Simulation summary

formula  space group  case  experiment  method  remark  result
C1 Fe2 Ga2 Y1  P4/mmm, #123  -  -  r2SCAN  -  unit-cell parameter a 3.833 angstrom; c-axis lattice parameter 5.498 angstrom
La2 Ni3 P4  P-4m2, #115  -  -  r2SCAN  -  unit-cell parameter a 4.031 angstrom; c-axis lattice parameter 9.231 angstrom
Ga6PAs2Sb3  P1  -  -  r2SCAN  -  unit-cell parameter a 4.150 angstrom; cell parameter along the b axis 7.194 angstrom; c-axis lattice parameter 10.98 angstrom; ρ 5.277 g cm⁻³; ⟨dNN⟩ 2.478 angstrom
Cs2 Mg1 Se8 Sn3  P212121, #19  -  a = 7.905, b = 12.766, c = 18.474 Å (293 K, diffraction, on the paper's own axes)  vdW-DF3-opt2  -  unit-cell parameter a 7.901 angstrom; cell parameter along the b axis 12.556 angstrom; c-axis lattice parameter 18.471 angstrom
ordered In0.5Ga0.5As0.375Sb0.625  Pmm2, #25  S substitutional on Sb (S_Sb) (site 2 of 5), on 1 of 10 sublattice sites  -  r2SCAN  -  unit-cell parameter a 4.359 angstrom; cell parameter along the b axis 4.348 angstrom; c-axis lattice parameter 24.62 angstrom; average bond length at the dopant site (4 nearest neighbors) 2.586 angstrom; lattice volume change on a per-atom basis -1.097 %
F5 La1 Mn1  C2/c, #15  Cr substitutional on Mn (Cr_Mn), on 1 of 4 sublattice sites  -  HSE06  not the ground state  unit-cell parameter a 9.445 angstrom; cell parameter along the b axis 7.085 angstrom; c-axis lattice parameter 7.971 angstrom; average bond length at the dopant site (6 nearest neighbors) 2.113 angstrom; lattice volume change on a per-atom basis -0.251 %
brannerite-type zinc metavanadate  -  -  a = 9.265, b = 3.524, c = 6.589 Å (monoclinic ambient phase, 300 K, powder XRD, on the paper's own axes); ZnV2O6 (C2): density = 4350 kg/m³  r2SCAN  -  unit-cell parameter a 9.260 angstrom; cell parameter along the b axis 3.496 angstrom; ρ 4.431 g cm⁻³; ⟨dNN⟩ 1.746 angstrom; conventional-cell β 112.0 °; maximum first-shell O–neighbour separation r_max 1.844 angstrom
ordered Mo0.5W0.5IrCo2  Amm2, #38  -  -  PBEsol  -  unit-cell parameter a 4.140 angstrom; cell parameter along the b axis 5.264 angstrom; c-axis lattice parameter 9.065 angstrom; ρ 15.13 g cm⁻³; ⟨dNN⟩ 2.539 angstrom
In4N2PSb  P3m1  -2% biaxial strain in the (0001) plane  -  r2SCAN  -  unit-cell parameter a 3.846 angstrom; ρ 6.159 g cm⁻³; ⟨dNN⟩ 2.334 angstrom; shortest bond length from In to its first coordination sphere 2.171 angstrom; lattice strain Δd/d0 of the (0001) planes 1.791 %
Ba2 Hf3 O9 Sr1  P4/mmm, #123  at 6 gigapascals  -  r2SCAN  -  unit-cell parameter a 4.101 angstrom; c-axis lattice parameter 12.30 angstrom; ρ 8.362 g cm⁻³; ⟨dNN⟩ 2.212 angstrom; shortest bond length from Hf to its first coordination sphere 2.017 angstrom; maximum first-shell Hf–neighbour separation r_max 2.070 angstrom
ordered Cd0.5Mg0.5S0.5Se0.5  R3m, #160  -0.75% isotropic strain within the (0001) plane  -  r2SCAN  -  unit-cell parameter a 4.144 angstrom; c-axis lattice parameter 41.15 angstrom; ρ 4.034 g cm⁻³; ⟨dNN⟩ 2.513 angstrom; shortest bond length from Cd to its first coordination sphere 2.546 angstrom; maximum first-shell Cd–neighbour separation r_max 2.643 angstrom
In1 Lu1 Sr2 Te4  P2/m, #10  at 3 gigapascals  -  r2SCAN  -  unit-cell parameter a 7.619 angstrom; cell parameter along the b axis 4.486 angstrom; c-axis lattice parameter 8.038 angstrom; ρ 6.224 g cm⁻³; ⟨dNN⟩ 3.109 angstrom; shortest bond length from In to its first coordination sphere 3.174 angstrom
Br6 Na2 Pb1 Sr1  R3, #146  -  -  r2SCAN  -  unit-cell parameter a 7.566 angstrom; c-axis lattice parameter 20.35 angstrom; ρ 4.050 g cm⁻³; ⟨dNN⟩ 2.949 angstrom
Ba2V2Te2O11  P21/m  -  -  vdW-DF2  -  unit-cell parameter a 7.711 angstrom; cell parameter along the b axis 7.865 angstrom; c-axis lattice parameter 9.851 angstrom; β 93.71 °
wurtzite indium antimonide  -  uniaxial [0001] strain of -1.2%  InSb (P63mc): a = 4.571, c = 7.522 Å (nanostructure, X-ray diffraction); unstrained InSb (F-43m): density = 5.78 g/cm³ (300 K)  r2SCAN  -  unit-cell parameter a 4.636 angstrom; c-axis lattice parameter 7.519 angstrom; ρ 5.615 g cm⁻³; ⟨dNN⟩ 2.830 angstrom; shortest bond length from In to its first coordination sphere 2.830 angstrom; maximum first-shell In–neighbour separation r_max 2.833 angstrom
chalcopyrite zinc silicon nitride  -  -1% isotropic strain within the (110) plane  -  r2SCAN  -  unit-cell parameter a 4.433 angstrom; c-axis lattice parameter 8.216 angstrom; ρ 4.999 g cm⁻³; ⟨dNN⟩ 1.808 angstrom; shortest bond length from Si to its first coordination sphere 1.737 angstrom; maximum first-shell Si–neighbour separation r_max 1.742 angstrom
Ba1 Rh6 Si4  P-6m2, #187  Ge substitutional on Si (Ge_Si) (9-fold site), on 1 of 12 sublattice sites  -  r2SCAN  -  unit-cell parameter a 7.109 angstrom; c-axis lattice parameter 3.819 angstrom; average bond length at the dopant site (9 nearest neighbors) 2.520 angstrom; lattice volume change on a per-atom basis 0.641 %
Ba2 Cu1 P2 Pd1  P-6m2, #187  -  -  r2SCAN  -  unit-cell parameter a 4.201 angstrom; c-axis lattice parameter 9.382 angstrom; ρ 5.866 g cm⁻³; ⟨dNN⟩ 2.741 angstrom; shortest interatomic contact 2.425 angstrom
LiSc2TaO6  R3  +1.5% biaxial strain in the (0001) plane  -  HSE06  -  unit-cell parameter a 5.355 angstrom; c-axis lattice parameter 14.28 angstrom; ρ 5.250 g cm⁻³; ⟨dNN⟩ 2.011 angstrom; shortest bond length from Ta to its first coordination sphere 1.930 angstrom; maximum first-shell Ta–neighbour separation r_max 2.067 angstrom
C2H8MgN2O4S2  P21/c  at 8 GPa  C2H8MgN2O4S2 (P21/c): a = 7.869, c = 7.488 Å (diffraction, on the paper's own axes)  HSE06+D3  -  unit-cell parameter a 6.739 angstrom; cell parameter along the b axis 9.057 angstrom; c-axis lattice parameter 5.928 angstrom; ρ 2.022 g cm⁻³; ⟨dNN⟩ 1.138 angstrom; shortest bond length from O to its first coordination sphere 0.971 angstrom
A15 V3Sn  Pm-3n, #223  Mo substitutional on vanadium (Mo_V), 4.17% Mo-doped  -  r2SCAN  -  unit-cell parameter a 4.941 angstrom; average bond length at the dopant site (14 nearest neighbors) 2.878 angstrom; lattice volume change on a per-atom basis 0.357 %
Cd1 Cs1 Dy1 Se3  Cmcm, #63  -  a = 4.242, b = 15.827, c = 11.083 Å (153 K, diffraction, on the paper's own axes)  r2SCAN  -  unit-cell parameter a 4.269 angstrom; cell parameter along the b axis 16.134 angstrom; c-axis lattice parameter 11.140 angstrom
Cs2NaBiCl6  Fm-3m  -  a = 10.839 Å (cubic double perovskite, single crystal, 300 K, X-ray diffraction)  BEEF-vdW  -  unit-cell parameter a 11.137 angstrom
Au1 Ba1 In3  I4mm, #107  -2% isotropic strain within the (110) plane  -  r2SCAN  -  unit-cell parameter a 4.815 angstrom; c-axis lattice parameter 11.80 angstrom; ρ 8.245 g cm⁻³; ⟨dNN⟩ 2.918 angstrom; shortest bond length from Ba to its first coordination sphere 3.567 angstrom; maximum first-shell Ba–neighbour separation r_max 3.867 angstrom